Mg2Zn3S4Se (I-4m2) / DFT-HSE06 / volume 22 Å³/atom
nickel stannate (R-3) / DFT-HSE06 / volume 11 Å³/atom
SrGeO2 (Pmmn) / DFT-PBEsol / volume 19 Å³/atom
Ba5RhAu2 (C2/c) / DFT-r2SCAN / volume 39 Å³/atom
FeNi5Pt6 (Immm) / DFT-r2SCAN / volume 13 Å³/atom
CaIrPd (Imma) / r2SCAN+rVV10 / volume 18 Å³/atom
Sc4S2SeTe3 (Imm2) / BEEF-vdW / volume 25 Å³/atom
barium pyrovanadate (P-1) / DFT-r2SCAN / volume 16 Å³/atom
AgCd2AlTe4 (I-42m), pressure: 6 GPa / DFT (LDA) / volume 28 Å³/atom
FeRh7 (P4332) / DFT-r2SCAN / volume 14 Å³/atom
CaSiO2S (P4mm) / rMS-RPBEl / volume 14 Å³/atom
GaAlAsP (R3m) / DFT-r2SCAN / volume 22 Å³/atom
Au10Al2Bi (Fmmm) / DFT-r2SCAN / volume 19 Å³/atom
molybdenum(IV) sulfide (P63/mmc) / DFT-r2SCAN / volume 19 Å³/atom; vs expt.: volume = 17.86 Å³/atom (diffraction)
WCrB (Immm) / DFT-r2SCAN / volume 11 Å³/atom
MgYCu2 (P63/mmc) / PET-OMAD-S (machine-learned potential) / volume 18 Å³/atom